* La2Rh4Si4ON (P4/nmm), 2 + 2 superlattice: PBEsol+DMFT largest screened d-shell local moment in the paramagnetic phase 0.060 μB, largest instantaneous d-shell moment m_inst 1.164 μB, quasiparticle mass enhancement 1.028
* ordered Cd0.5Zn0.5Se0.25Te0.75 (R3m): TASK directionally averaged hole effective mass (harmonic mean) 0.324 m_0
* Ta3W (Immm): r2SCAN temperature coefficient of resistivity at 300 K 0.36 % per K, 77 K resistivity 2.0 μΩ cm, 300 K resistivity of a 8 nm line along the most conductive of the three axes 15 μΩ cm, current-weighted average electron MFP ⟨ℓ⟩ at 300 K 6.5 nm, Drude relaxation time at 300 K 8.7 fs, electronic thermal conductivity from the Wiedemann–Franz law at 300 K 61 W/(m K)
* Ti-Ir-Rh-In compound TiIrRhIn (I-4m2): r2SCAN density 12.20 g/cm^3, average nearest-neighbor distance 2.742 Å, cell parameter a 4.219 Å, length of lattice vector c 7.005 Å, Ti-site bond length averaged over the 12 nearest neighbours 2.822 Å
* AuAsTe2 (P2): r2SCAN+SOC SOC-induced valence-band spin splitting 0.00 meV, VB spin-splitting coefficient α 0.15 eV Å, spin splitting ΔCB 39 meV
* ordered Sr0.5Ca0.5CO3 (Pmc2_1), n-type conduction: HSE06+SOC thermoelectric power at 300 K and a carrier density of 1e+18 cm⁻³ -494 μV K⁻¹, thermoelectric power at 300 K and a carrier density of 1e+19 cm⁻³ -299 μV K⁻¹, thermoelectric power at 300 K and a carrier density of 1e+20 cm⁻³ -124 μV K⁻¹, thermoelectric power at 300 K and a carrier density of 1e+21 cm⁻³ -49 μV K⁻¹
* Zn5Se4S (R3m), light: 450, lifetime: 1, gap: G0W0, bands: semilocal: G0W0 from r2SCAN, with r2SCAN's spin-orbit correction calculated band-gap energy (Eg) in the PV cell 2.72 eV; vs experimental value: ZnS0.2Se0.8 (P63mc): band gap 2.84 eV (nanostructure, UV-vis absorption edge)
* glassy Si33Te67 (at.%): r2SCAN+rVV10 (remark: a learned potential made the glass) density 4.340 g/cm^3, modulus of elasticity 16.452 GPa, ⟨CN⟩ 2.673, average nearest-neighbor bond length 2.542 Å, per-atom formation energy 0.019 eV per atom
* La4PtAsTe2 (P2/m): r2SCAN+rVV10 (remark: metallic, and in good metals electrons carry most of the heat) B/G 2.29, longitudinal sound velocity 3.71 km s⁻¹, transverse sound velocity 1.95 km s⁻¹, Debye sound velocity vD 2.18 km s⁻¹, ΘD 206 K, minimum lattice thermal conductivity κ_min 0.43 W/(m K)
* Sr3Ag3Al (C2/m): r2SCAN (remark: metallic, and in good metals electrons carry most of the heat) B/G 2.51, longitudinal sound velocity 3.22 km s⁻¹, transverse sound velocity 1.64 km s⁻¹, Debye sound velocity vD 1.84 km s⁻¹, ΘD 178 K, minimum lattice thermal conductivity κ_min 0.38 W/(m K)
* glassy (Al2O3)0.484(SiO2)0.361(La2O3)0.156: r2SCAN+rVV10 (remark: a learned potential made the glass) harmonic specific heat at 500 K 0.732 J/(g K), harmonic specific heat at 600 K 0.769 J/(g K)
* Ta-Co-Ga compound TaCo3Ga2 (P-3m1): r2SCAN CIE L* 75, CIELAB red-green coordinate a* 1, CIELAB b* -1, C* 1